[r2SCAN+rVV10] ScI2Cl (space group C2/m): V/N = 35.5 Å³/atom
[r²SCAN] BaPt2B2 (space group I4/mmm): V/N = 17.8 Å³/atom
[r2SCAN+U] CsFe(SeO3)(SeO4) (space group R32): V/N = 17.2 Å³/atom
[r²SCAN] RbK2AgF6 (space group P2_1/c): V/N = 18.3 Å³/atom
[Tersoff (force field)] 27R-SiC (space group R3m), -2% uniaxial strain along [0001]: V/N = 10.2 Å³/atom; vs experiment: unstrained SiC (27-layer polytype, R3m): volume = 10.34 Å³/atom (diffraction)
[r²SCAN] Sr3MgSn6 (space group R-3c): V/N = 30.5 Å³/atom
[r²SCAN] Nb3Te2 (space group I4/mmm): V/N = 23.3 Å³/atom
[HSE] Ca2Pt3Rh (space group R-3m): V/N = 18.3 Å³/atom
[r2SCAN+U] manganese(III) arsenate (space group P2_1/c): V/N = 12.0 Å³/atom; vs experiment: volume = 11.89 Å³/atom (293 K, diffraction)
[GFN1-xTB (tight binding)] InGa2BAs4 (space group R3m): V/N = 21.6 Å³/atom
[r2SCAN+D3(BJ)] LiRhF4 (space group Cmmm): V/N = 11.0 Å³/atom
[r²SCAN] AuIn2Ga (space group R3m): V/N = 23.4 Å³/atom